## tetragonal Sn3SbAs2 (112) surface (I4/mmm)
r2SCAN+rVV10 results
work function: 4.44 eV

## nickeline (NiAs) (P63/mmc), (10-11) surface, no spin
r²SCAN results
work function: 4.92 eV

## rhombohedral VFe4AlSi2 (0001) surface (R-3m), half a layer of Fe termination above Si
r²SCAN results
work function: 4.51 eV

## tetragonal SrMnSb2 (103) surface (P4/nmm)
r²SCAN results
work function: 3.45 eV

## monoclinic ordered AuIn0.5Ga0.5 (001) surface (P21/m), In termination above Au
r²SCAN results
work function: 4.16 eV

## orthorhombic BaPt5Ge2 (110) surface (Immm)
r²SCAN results
work function: 3.62 eV

## hexagonal BaVSe3 (10-11) surface, half a layer of Se termination above BaSe
r²SCAN results
work function: 4.75 eV

## Ta4WRu (P4/mmm), (110) surface, 4.5 Å film
r2SCAN+SOC results
work function: 4.52 eV

## LaFe2P2 (I4/mmm), (001) surface, ending in half a plane of La over P
r²SCAN results
work function: 2.62 eV

## orthorhombic ordered ScSe0.25S0.75 (010) surface (Cmmm), Sc termination above 2 S
r²SCAN results
work function: 2.58 eV

## orthorhombic Fe5B2 (101) surface (Cmmm)
r²SCAN results
work function: 4.96 eV

## monoclinic ScPd6Ga2 (010) surface (C2/m), thickness t = 6.7 Å
OFR2 results
work function: 4.43 eV

## Ga3Al (Cmmm), (110) surface, ending in GaAl over 2 Ga
r²SCAN results
work function: 4.14 eV

## Ta4WMn (P4/mmm), (110) surface, ending in Ta4WMn over Ta4WMn
r²SCAN results
work function: 4.68 eV

## B2 AuZn (Pm-3m), (100) surface, ending in half a plane of Au over Zn
r²SCAN results
work function: 4.65 eV

## Nb15MoO41 (C2), (10-1) surface, ending in O over Nb (out of NbO2), O, O (out of NbO), Nb (out of NbO), O, O (out of NbO), O, Nb (out of NbO), O, 2 O (out of NbO2) and Nb
r²SCAN results
work function: 6.30 eV

## CaCrNiAs2 (I-4m2), (103) surface, ending in Cr over As
r²SCAN results
work function: 3.78 eV

## orthorhombic RuSb (001) surface (Pnma)
r²SCAN results
work function: 4.62 eV

## hexagonal Mg3Ir (0001) surface (P63cm), 3 Mg termination above Mg
r²SCAN results
work function: 3.29 eV

## monoclinic MgGa5 (110) surface (C2/m), thickness t = 7.3 Å
GGA-PBEsol results
work function: 3.97 eV

## orthorhombic MnFeB (031) surface (Fmmm)
r²SCAN results
work function: 4.43 eV

## LiBaN (P42/mmc), (100) surface
r²SCAN results
work function: 1.64 eV

## orthorhombic SrIrO3 (001) surface
r²SCAN results
work function: 3.36 eV
measured: SrIrO3 (orthorhombic perovskite, Pnma): work function 5.3 eV (film, XPS secondary electron cut-off)

## orthorhombic BaPd2In (001) surface (Pmmn)
LDA results
work function: 2.43 eV

## orthorhombic Sr5Ca (010) surface (Pmmn), thickness t = 6.2 Å
r2SCAN+rVV10 results
work function: 2.69 eV

## monoclinic NbAs2 (niobium diarsenide) (C2/m), (100) surface plane, thickness t = 12.2 Å
r²SCAN results
work function: 4.88 eV

## hexagonal NbCoP (10-10) surface (P-62m), thickness t = 20.8 Å
HSE results
work function: 3.71 eV

## hexagonal Ti2PBi (11-20) surface (P63/mmc), thickness t = 5.4 Å
vdW-DF2 results
work function: 4.31 eV

## hexagonal ScPd6Sn2 (10-10) surface (P-62m), thickness t = 19.4 Å
HSE12s results
work function: 4.68 eV

## Ti5O9 (P-1), (010) surface, ending in Ti over O
r²SCAN results
work function: 3.06 eV

## hexagonal Mg3Y3PtPd2 (10-10) surface (P-62m), thickness t = 19.0 Å
r²SCAN results
work function: 3.12 eV

## trigonal ScHf2N3 (10-10) surface (P-3m1), thickness t = 8.2 Å
HSE results
work function: 4.13 eV